titanium beryllium silicide (TiBeSi) (P63/mmc, No. 194) by DFT (r2SCAN) => phonon-limited resistivity at 300 K along the best direction in r2SCAN 10.57 μΩ cm, ratio of the highest to the lowest resistivity by direction in r2SCAN 1.42, phonon-limited resistivity at 77 K by Ziman's formula in r2SCAN 0.97 μΩ cm, rise of the phonon-limited resistivity with temperature at 300 K in r2SCAN 0.436 % per K, Drude lifetime of the electrons at 300 K in r2SCAN 32.7 fs, plasma energy in r2SCAN 3.37 eV
lithium aluminum hydride (Li4Al3H3) (R-3m, No. 166) by r2SCAN+rVV10 => formation energy -0.27 eV per atom
BiSbSeTe2 (C2/m), sheet, 2 layers by MACE-MPA-0+D3(BJ) (machine-learned potential) => cleavage energy 0.43 J/m²
intermetallic Mo2PtCu (P4mm, No. 99) by PET-OMat-S (machine-learned potential) => lowest optical phonon at the zone centre (negative if imaginary) -44.64 cm⁻¹
Co6P3ScSi (P-6m2, No. 187) by DFT (r2SCAN) => density 6.85 g/cm³, cohesive energy 4.97 eV/atom, states at Fermi level 0.31 per eV per atom
barium cadmium iodide (Ba2Cd2I) (P63/mmc, No. 194) by r2SCAN+rVV10 => volume 39.1 Å³ per atom
Br4Cl2Cs2Sn (I4/mmm, No. 139) by DFT (r2SCAN) => electron effective mass 0.47 electron masses
Ti4OS7 (P21/m) by DFT (r2SCAN) => volume 19.6 Å³ per atom
vanadium palladium silicide (VPdSi) (P4/nmm, No. 129) by MACE-MPA-0 (machine-learned potential) (remark: doubtful: the cell is unstable against strain in DFT) => shear modulus (Hill average) 47.05 GPa, Young's modulus (Hill average) 128.6 GPa, elastic constant C11 185.8 GPa, elastic constant C12 163.6 GPa, elastic constant C13 129.8 GPa, elastic constant C33 225.7 GPa
T-CuLa2O4 (I4/mmm, No. 139) by DFT (r2SCAN) => density 7.14 g/cm³, cohesive energy 6.15 eV/atom; vs lab value: CuLa2O4 (Cmce): density = 7.03 g/cm³ (single crystal, annealed in N2)
rock-salt CNb by r2SCAN+rVV10 => density 7.77 g/cm³, energy above competing phases -5 meV/atom, cohesive energy 7.89 eV/atom, states at Fermi level 0.35 per eV per atom; vs lab value: density = 7.82 g/cm³ (cubic, 298 K), cohesive energy = 8.16 eV per atom (NaCl type)
lanthanum zirconium arsenide (LaZrAs) (I4/mmm, No. 139) by DFT (r2SCAN) => density 6.77 g/cm³, energy above competing phases 93 meV/atom, cohesive energy 5.30 eV/atom, states at Fermi level 0.55 per eV per atom
ClH3Na4 (Pm-3m, No. 221) by DFT (PBEsol) => electron effective mass 0.48 electron masses
Cs2MgMn2Te4 (P42/nnm) by r2SCAN+rVV10 => formation energy -1.01 eV per atom
CCdILu (P-3m1, No. 164) by r2SCAN+D4 => formation energy -0.43 eV per atom
intermetallic ScNiPtGa4 (P4/mmm, No. 123) by DFT (r2SCAN) => formation energy -0.69 eV per atom
sodium manganese oxide (NaMn3O6) (C2/m, No. 12) by r2SCAN+U => density 3.81 g/cm³
GeO4Zr (Pmn21, No. 31) by DFT (PBE) => electron effective mass 0.96 electron masses
Be4F6O (P42/nmc, No. 137) by DD-r2SCANH => calculated band gap 13.95 eV
aluminum indium gallium arsenide (AlIn2GaAs4) (P-42m, No. 111) by DFT (PBE) (remark: doubtful: the gap is so narrow that the bands may be crossed or inverted) => calculated band gap 0.06 eV
GeSSe (P3m1, No. 156), uniaxial strain ε = -1.5% along [0001] by hybrid DFT (HSE06) => calculated smallest direct gap 1.460 eV
Mg2Si (Pnma) by DFT (PBE) => formation energy -0.10 eV per atom; vs lab value: Mg2Si (Fm-3m): formation enthalpy = -67 kJ/mol, or -0.23 eV/atom
intermetallic TiRu (Pm-3m, No. 221), fixed VRu cell by optB88-vdW => density of states within about 0.2 eV of the Fermi level 0.265 states/eV per atom, mean Fermi velocity 7.642 10⁵ m/s
GeLaMn6O12 (P-1, No. 2) by DFT (r2SCAN) => density 5.84 g/cm³, energy above competing phases 25 meV/atom, cohesive energy 5.32 eV/atom
B2HfO6Zn (P-31c, No. 163) by DFT (PBE) => formation energy -2.49 eV per atom
GeP4Br4 (F-43m) by r2SCAN+rVV10 => volume 34.6 Å³ per atom
intermetallic NiRhAl2 (P4/mmm, No. 123) by PET-OMat-S (machine-learned potential) => formation energy -0.85 eV per atom
gallium arsenide (GaAs), uniaxial strain ε = +2.4% along [110] by DFT (PBEsol) => lowest optical phonon at the zone centre (negative if imaginary) 259.5 cm⁻¹, mean lattice thermal conductivity at 300 K 34.81 W/(m K), mean lattice thermal conductivity at 300 K with a single isotope of each element 35.51 W/(m K); vs lab value: unstrained GaAs (F-43m): thermal conductivity = 0.455 W/(cm K)
CCoMnSiSm (C2/m, No. 12), double counting: fixed, kelvin: 600 by PBEsol+DMFT at 600 K with a fixed double counting, paramagnetic (remark: 4f levels left out; 4f moments left out) => paramagnet's gap by DMFT 0.0 eV, mass enhancement by DMFT 3.0, electronic heat capacity coefficient γ by DMFT, per formula unit 41.4 mJ/(mol K²), lasting local moment by DMFT 1.6 μB, instantaneous local moment by DMFT 2.47 μB
Sb2S3 (R-3m), sheet, 2 layers by rev-vdW-DF2 => cleavage energy 0.32 J/m²
lanthanum thorium nitride (LaThN2) (Pmmn, No. 59), (010)-oriented surface by DFT (r2SCAN) => surface energy 0.93 J/m²
barium chromium oxide (Ba2CrO4) (C2/m, No. 12) by r2SCAN+U => calculated least direct gap 1.91 eV